DFT results

[DFT-HSE06] AlZn5SeTe5 in P1, large pair separation: computed widest gap in the density of states around E_F = 1.688 eV, computed energy separation between the highest filled and lowest empty states = 0.000 eV
[DFT-HSE06] ordered ZnS0.125Se0.875 in P3m1: computed widest gap in the density of states around E_F = 2.500 eV, computed energy separation between the highest filled and lowest empty states = 2.500 eV
[DD-r2SCANH] α-boron in R-3m: computed widest gap in the density of states around E_F = 2.132 eV, computed energy separation between the highest filled and lowest empty states = 2.132 eV; vs measured: B (phase not stated): band gap 1.55 eV (298 K)
[DD-RSH-CAM] BaLaAgS3 in C2/m: computed widest gap in the density of states around E_F = 2.536 eV, computed energy separation between the highest filled and lowest empty states = 2.536 eV
[SCAN] La2S2Po in P-3m1: computed widest gap in the density of states around E_F = 1.945 eV, computed energy separation between the highest filled and lowest empty states = 1.945 eV
[DD-RSH-CAM] Mg3Cd2HgS6 in Cm, neutral sulfur vacancy (site 2 of 6), calculated in a cell of 36 atoms: computed widest gap in the density of states around E_F = 3.582 eV, computed energy separation between the highest filled and lowest empty states = 3.582 eV
[vdW-DF2] ordered PbCdS1.5Te0.5 in Pm: computed widest gap in the density of states around E_F = 1.020 eV, computed energy separation between the highest filled and lowest empty states = 1.020 eV
[MN15-L] cubic SrTiO3 in Pm-3m: computed widest gap in the density of states around E_F = 2.759 eV, computed energy separation between the highest filled and lowest empty states = 2.759 eV; vs measured: band gap 3.2 eV (powder, photoelectrochemical photocurrent spectrum)
[r2SCAN+D3(BJ)] Ga3PAsSb in P-4m2, neutral phosphorus self-interstitial, calculated in a cell of 24 atoms: computed widest gap in the density of states around E_F = 0.269 eV, computed energy separation between the highest filled and lowest empty states = 0.000 eV
[DFT-HSE06] Cs2NaCrF6 in Fm-3m, neutral Cr vacancy, 40-atom cell (remark: doubtful): computed widest gap in the density of states around E_F = 1.704 eV
[DFT-r2SCAN] potassium trivanadate (KV3O8) in P21/m, lithium substitutional on potassium, sublattice concentration 1/4: computed widest gap in the density of states around E_F = 2.300 eV, computed energy separation between the highest filled and lowest empty states = 2.300 eV; vs measured: undoped KV3O8 (P21/m): band gap 1.91 eV (powder, diffuse reflectance)
[DFT-PBEsol] ScAgCr2O8 in I-4m2, W substituting for Cr (site 2 of 2), 1 in 6: computed widest gap in the density of states around E_F = 0.432 eV, computed energy separation between the highest filled and lowest empty states = 0.432 eV
[DFT-HSE06] WAlO4 in C2/m, V substituting for W, 1 in 6: computed widest gap in the density of states around E_F = 2.357 eV, computed energy separation between the highest filled and lowest empty states = 2.357 eV, total magnetic moment per cell = 1 μ_B, largest local spin magnetic moment μ_spin = 0.836 μ_B
[DSH] CN in Pnnm, selenium substitutional on nitrogen, sublattice concentration 1/32: computed widest gap in the density of states around E_F = 3.226 eV, computed energy separation between the highest filled and lowest empty states = 3.226 eV, total magnetic moment per cell = 1 μ_B, largest local spin magnetic moment μ_spin = 0.427 μ_B
[mBJ] Mg2Cd4S3Se3 in P2/m: computed widest gap in the density of states around E_F = 1.216 eV, computed energy separation between the highest filled and lowest empty states = 1.216 eV
[DD-RSH-CAM] CsAgTeS3 in P21/c, cadmium substitutional on silver, sublattice concentration 1/4 (remark: doubtful): computed widest gap in the density of states around E_F = 1.917 eV, total magnetic moment per cell = 1 μ_B; vs measured: undoped CsAgTeS3 (β-KAgTeS3 type): band gap 2.4 eV
[DFT-HSE06] SrCa5S6 in C2/m: computed widest gap in the density of states around E_F = 3.420 eV, computed energy separation between the highest filled and lowest empty states = 3.420 eV
[HSE12s] MgCdZnSe3 in P3m1: computed widest gap in the density of states around E_F = 2.210 eV, computed energy separation between the highest filled and lowest empty states = 2.210 eV
[r2SCANh] ordered W0.75Mo0.25S1.5Te0.5 in P-6m2, neutral tellurium vacancy, calculated in a cell of 36 atoms (remark: doubtful): computed widest gap in the density of states around E_F = 0.253 eV, computed energy separation between the highest filled and lowest empty states = 0.253 eV
[HISS+SOC] ordered InTe0.375Se0.5S0.125 in P3m1, neutral sulfur on the tellurium site (site 2 of 3), calculated in a cell of 48 atoms: computed widest gap in the density of states around E_F = 0.981 eV, computed energy separation between the highest filled and lowest empty states = 0.981 eV
[r2SCAN+SOC] ScIn4GaN6 in P3, aluminum substitutional on indium (site 1 of 2), sublattice concentration 1/12: computed widest gap in the density of states around E_F = 1.400 eV, computed energy separation between the highest filled and lowest empty states = 1.400 eV
[HSEsol] ordered Li5GaSe0.5S3.5 in Pm, large pair separation: computed widest gap in the density of states around E_F = 3.700 eV, computed energy separation between the highest filled and lowest empty states = 3.700 eV
[r2SCAN+D3(BJ)] Ga2Al3BAs6 in Cm, neutral boron vacancy, calculated in a cell of 72 atoms: computed widest gap in the density of states around E_F = 0.852 eV, computed energy separation between the highest filled and lowest empty states = 0.000 eV
[r2SCANh] orthorhombic strontium stannate in Pnma: computed widest gap in the density of states around E_F = 3.550 eV, computed energy separation between the highest filled and lowest empty states = 3.550 eV; vs measured: band gap 4.0 eV (approximate value)